C2H12B2N2 (P21/c)
functional: r2SCAN+rVV10
V/N: 7.1 Å3/atom
experimental value: volume 7.55 Å³/atom (100 K, diffraction)

B1 S3 Tl3 (P2_1/m, monoclinic)
functional: DFT (r2SCAN)
46 component of the elastic stiffness tensor in Voigt notation: 2.5 GPa

Ca2 Ge3 Ir4 Ni1 (P-4m2, tetragonal)
functional: DFT (r2SCAN)
absolute value of eQV_zz/h at the nickel nucleus: 4.96 MHz
maximum nickel nuclear quadrupole resonance (NQR) frequency: 2.48 MHz

B1 In1 O2 (R3c, rhombohedral)
functional: DFT (r2SCAN)
E_f: -1.86 eV per atom

CoNi5 (Amm2)
functional: hybrid DFT (HSE06)
remark: doubtful: it includes the strain energy of another functional's geometry
E_f: -0.01 eV per atom

TlSbP2Se6 (P21), Br on Se's site, site 2a at 0.34 0.41 0.99
functional: hybrid DFT (HSE06)
ε(-/+) − Ev: 1.09 eV
Ec − ε(-/+): 0.99 eV

C18H32CdN6O6S2 (P-1, triclinic)
functional: r2SCAN+rVV10
distance to the convex hull: 156 meV/atom
E_coh: 4.43 eV per atom
ρ: 1.82 g/cm³

ordered Ba0.25Sr0.75GaIn (Pm, monoclinic)
functional: DFT (r2SCAN)
electronic DOS in a window of about ±0.4 eV centered on the Fermi energy: 0.287 states/eV per atom

MoZn3 (Pm-3m)
functional: DFT (r2SCAN)
remark: metallic, and in good metals electrons carry most of the heat
Wiedemann–Franz estimate of κe at room temperature: 80 W/mK
ratio of bulk modulus to shear modulus: 1.73
speed of sound (longitudinal): 5.61 km/s
transverse wave speed cT: 3.20 km/s
mean sound speed: 3.56 km/s
Debye temperature θD: 440 K
minimum lattice thermal conductivity κ_min: 1.2 W/mK

polar orthorhombic hafnia-type ZrO2(110) covered by RuAl(110)
functional: r2SCAN+rVV10 with HSE06 band edges
electron injection barrier: 2.01 eV

F5 O2 Pb1 (P-1, triclinic)
functional: r2SCAN+rVV10
2p-projected electron count per F site in the occupied bands: 5.5
centroid of the occupied F 2p PDOS (E_VBM = 0): -1.47 eV

Be1 F6 K2 Sn1 (P1, triclinic)
functional: DFT (r2SCAN)
distance to the convex hull: 52 meV/atom
E_coh: 4.40 eV per atom
ρ: 2.91 g/cm³
formation energy with SOC: -2.998 eV per atom

Cl1 K2 Na1 Se2 Te1 (Amm2, orthorhombic)
functional: a fit to the RPA's screening (on r2SCAN's bands)
screening parameter μ: 1.15 Å⁻¹

Mg(10-10) (P6_3/mmc) with a Mo2C(010) (Pbcn) overlayer
functional: r2SCAN+rVV10
work of separation: 3.08 J/m2
smallest cross-interface atomic separation: 2.10 Å

Ba20 Ga5 Ir7 O44 (Pm, monoclinic), neutral missing Ba atom, 1a position, fractional coordinates 0.07, 0, 0.73, barium-rich environment
functional: DFT (r2SCAN)
formation energy before geometry optimization: 7.82 eV
change in total magnetization: 0.0 μ_B

Li4GeS4 (Pnma)
functional: DFT (r2SCAN)
modulus of elasticity in shear: 18 GPa
E-modulus: 45 GPa